DFT results

Formula; Space group; Case; Method; Remark; Result; measured
Ca₄Sn₃S₅; I4/mmm; -; r2SCAN+rVV10; -; "volumetric mass density 3.76 g/cm3; energy above the lowest-energy combination of other phases 178 meV/atom; cohesive energy (E_coh) 4.45 eV per atom; DOS at EF 0.14 per eV per atom"; -
MnFe₂Si₃; Cmmm; on the lattice of MnFe2Ge3; MS1; -; "DOS within ~0.2 eV of EF 0.443 states/eV per atom; spin polarization P close to the Fermi level -27.06 %; maximum atom-resolved spin moment 2.367 μB"; -
USnTe; P4/nmm; -; r2SCAN+rVV10; -; total magnetic moment per atom 0.00 μB/atom; -
tantalum tetratelluride; P4/mcc; -; r2SCAN+D3(BJ); -; computed energy separation between the highest filled and lowest empty states 0.000 eV; -
La3CuSiSe7; P63; Al on Si's site, in the growth that favours it most; r2SCAN+rVV10 with HSE06 band edges; -; "charge-state +1 formation energy (EF at the VB maximum) 0.89 eV; charge-state 0 formation energy (EF at the VB maximum) 0.53 eV; charge-state -1 formation energy (EF at the VB maximum) 0.59 eV"; -
Zn₃PdAg; C2/c; -; PBEsol; -; ΔHf -0.25 eV per atom; -
Pb₂CoMnO₆; R3; -; r2SCAN+U; -; "volumetric mass density 8.58 g/cm3; energy above the lowest-energy combination of other phases 110 meV/atom"; -
CuAuAl₂O₄; P-6m2; conduction electrons; HSE06 with spin–orbit coupling; -; "Seebeck coefficient S at T = 900 K and doping concentration 1e+18 cm⁻³ -650 μV/K; Seebeck coefficient S at T = 900 K and doping concentration 1e+19 cm⁻³ -452 μV/K; Seebeck coefficient S at T = 900 K and doping concentration 1e+20 cm⁻³ -263 μV/K; Seebeck coefficient S at T = 900 K and doping concentration 1e+21 cm⁻³ -129 μV/K"; -
CaEuReH₆; F-43m; -; r²SCAN; -; total magnetic moment per atom 0.67 μB/atom; -
La₂ScSbO₇; Imma; mobile holes (h⁺); HSE06 with spin–orbit coupling; -; "maximum power factor divided by relaxation time at 300 K 7.9 ×10¹⁰ W/(m K² s); maximum power factor divided by relaxation time at 600 K 18 ×10¹⁰ W/(m K² s); maximum power factor divided by relaxation time at 900 K 22 ×10¹⁰ W/(m K² s)"; -
mercury indium selenide; I-4; -; PBEsol+D3; -; ΔHf -0.50 eV per atom; -
Ba3PdO4; Pnma; -; r2SCAN+rVV10; -; total magnetic moment per atom 0.00 μB/atom; -
KVHFBr2; Pmmm; -; TASK; -; total magnetic moment per atom 0.33 μB/atom; -
amorphous TiO2; -; Br on O's site; HSE06; "this method missed its lab check; a learned potential made the glass; only 2 of 6 sites gave a value"; spread (1σ) across sites of the vertical defect level above Ev for charge -1 to 0 0.14 eV; -
CaBe₂N₂; I4/mcm; -; r²SCAN; -; "electron–LO-phonon coupling constant αe 1.47; electron polaron binding energy Ep 103 meV; electron polaron mass 0.70 m_e; hole Fröhlich parameter αh 4.06; h⁺ polaron binding energy 283 meV; mean LO phonon frequency ωLO 67 meV"; -
Si₂As₁₁; P2/m; -; r2SCAN+rVV10; -; total magnetic moment per atom 0.00 μB/atom; -
Nd₂MgNiO₆; R-3; -; r2SCAN+U; -; incompressibility 174 GPa; -
RbSn(SO₄)₂; P-3; -; r²SCAN; -; "m* of holes parallel to the (001) plane 19 m_e; hole effective mass along the c axis 44 m_e"; -
Mn₃Al₂B₂; Cmmm; (001)-oriented surface, outermost layer Al₂B₂, subsurface 3 Mn; r²SCAN; -; E_vac − EF 4.69 eV; -
Y₃ZnAl₂; P4/mmm; -; r²SCAN; -; "volumetric mass density 4.612 g/cm3; mean nearest-neighbour (NN) spacing 3.099 angstrom; lattice constant a 3.555 angstrom; c 11.00 angstrom; average nearest-neighbor distance at the 14-coordinate Y site 3.317 angstrom"; -
Hf₃GeO₈; P-43m; Ge self-interstitial (Geᵢ); r2SCAN with HSE06 band edges; -; "unpaired electron number in the q = +4 state 0.00; unpaired electron number in the q = +2 state 0.00; unpaired electron number in the q = 0 state 0.00; unpaired electron number in the q = -1 state 1; unpaired electron number in the q = -2 state 0.00"; -
rhombohedral chromium tribromide; -; -; RPBE; it relaxed far from the starting structure; Cr spin moment 2.87 μB; ordered moment 2.74 μB (rhombohedral layered, for Cr, 6 K, neutron powder diffraction)
MnCrVO₄; Imma; -; r2SCAN+U; -; "VBM offset between the two spin channels 0.68 eV; E_CBM(opposite spin) − E_CBM 0.82 eV"; -
TaNbS₅; Pm; -; r²SCAN; -; DOS within ~0.2 eV of EF 0.538 states/eV per atom; -
Zn₂Fe₃RhO₈; R-3m; -; HSE06; -; computed direct band gap 2.51 eV; -
Cu₇Ag₃; P4/mmm; -; r²SCAN; -; "ratio of absorption cross-section to particle volume for a small sphere suspended in water at wavelengths of 400 to 700 nm 30 μm²/μm³; ratio of absorption cross-section to particle volume for a small sphere suspended in water at wavelengths of 700 to 1350 nm 1.1 μm²/μm³"; -
Pd5Ga; Cmmm; -; r²SCAN; -; "ωp 4.74 eV; root-mean-square Fermi velocity 3.77 ×10⁵ m/s; electrical resistivity times electron MFP 10.1 ×10⁻¹⁶ Ω m²; smallest principal plasma frequency 3.97 eV; maximum plasma frequency 5.55 eV; ρλ along the most favorable axis 7.31 ×10⁻¹⁶ Ω m²"; -
germanium dioxide (10-11) [P3₁21] covered by hafnium oxide (100) [P4₂/nmc]; -; -; r2SCAN+rVV10 with HSE06 band edges; -; "valence-band offset (HfO₂ minus GeO₂) 0.79 eV; conduction-band offset (HfO₂ minus GeO₂) 1.67 eV"; -
P63/mmc BN(0001) on P63/mmc Al5C3N(0001); -; -; r2SCAN+rVV10; -; "ideal work of separation (W_sep) 0.38 J m-2; minimum interfacial distance 3.39 angstrom; interface dipole -0.31 eV"; -
C₁₄H₁₂CoN₂O₁₀; P-1; at 8 GPa; HSE06; -; computed bandgap 0.00 eV; -
ZrGe₂O₆; C2/c; -; r²SCAN; -; "pressure derivative of the band gap 37.3 meV/GPa; computed band-gap deformation potential dE_g/d ln V -3.18 eV; computed derivative of the smallest direct gap with respect to ln V -4.15 eV; inverse volume compressibility 85.1 GPa"; -
Y₆Si₂PSe₃; C2/m; -; r²SCAN; -; C46 -7.6 GPa; -